Laboratory data

formula	value (experimental) [kJ/mol]
LiFeO2 (I41/amd, powder, gamma (ordered) to alpha (disordered)): LiFeO2(gamma, ordered) -> LiFeO2(alpha, disordered)	9.21
Ag (Fm-3m): Apparent enthalpy of solution of Si in solid fcc Ag, per mole of Si and relative to solid Si, from the Arrhenius slope of the solubility limit between 300 °C and the eutectic; positive means dissolving Si absorbs heat	74.7
MgSiO3 (R-3, powder, 298 K): Enthalpy of the garnet-to-ilmenite transition at 298 K, H(ilmenite) minus H(garnet), per mole of Mg3Al2Si3O12 (MgSiO3 with a quarter of both Mg and Si replaced by Al); the Al-free value is 105.2 kJ per mole of Mg4Si4O12	150.2
Al2NiO4 (Fd-3m, powder): Enthalpy to form an antisite pair (Ni on an octahedral Al site plus Al on a tetrahedral Ni site) in NiAl2O4, extrapolated to the normal spinel: alpha in the interchange enthalpy alpha + 2*beta*x, with beta = -18(3) kJ/mol, fitted to measured inversion x of about 0.80 to 0.86. Positive costs energy; uncertainty 6 kJ/mol	17
SiO2 (P3121, tridymite, 298 K): SiO2(quartz) -> SiO2(tridymite) at 298 K, per mole SiO2	3.21
TiC (Fm-3m, 1580 K): Regular-solution parameter a0 for O replacing C in rock-salt TiC(1-y)O(y), where the excess Gibbs energy of mixing from TiC and TiO is a0*y*(1-y) per mole of formula (negative means mixing is favoured), from the equilibrium measured at y = 0.33 and 1580 K	-32.3
ZrO2 (P21/c, powder): Heat of solution of dilute hydrogen in the bulk of monoclinic ZrO2 equilibrated with humid H2 at 410-760 °C; negative means exothermic (solubility rises on cooling). The H site was not determined, so this is dissolved H in general, not specifically H replacing O	-7.7
ZrO2 (P21/c, powder): Apparent activation energy for creating oxygen vacancies, assigned to the bulk, in monoclinic ZrO2 reduced in flowing dry H2 above about 820 K: about 120 kJ/mol (positive: more vacancies at higher temperature). It is a kinetic Arrhenius value, probably set by bulk transport, not an equilibrium formation energy; 3-fold and 4-fold O sites are not distinguished	120
AlNi3 (Pm-3m, polycrystal, 1512 K): Partial molar enthalpy of mixing of Ni in slightly Al-poor Ni3Al with 25.1 at.% Pt replacing Ni (Ni-23.8Al-25.1Pt), at 1512 K, per mole of Ni relative to pure solid Ni; positive is endothermic	6.4
Cu (Fm-3m, polycrystal): Enthalpy of segregation of Bi from the Cu lattice to grain boundaries in the very dilute limit, per mole of Bi (negative means Bi is lower in enthalpy at the boundary than in the bulk; boundary width taken as 0.5 nm)	-53.4
Ti (P63/mmc): Activation energy for diffusion of dilute Co (60Co tracer) parallel to the c axis in single-crystal hcp Ti, from an Arrhenius fit over 871-1135 K, per mole of Co (positive barrier; an interstitial-type mechanism is suggested; not a mixing enthalpy)	114.1
CuBiS2 (Pnma, powder): Heat absorbed (positive = endothermic) when CuBiS2 with 10% of its Bi replaced by Sb breaks down on heating into wittichenite (Cu3BiS3) and bismuthinite (Bi2S3); essentially the same as the 2.45 kJ/mol of Sb-free CuBiS2 at 472 C. A decomposition enthalpy, not a mixing enthalpy	2.53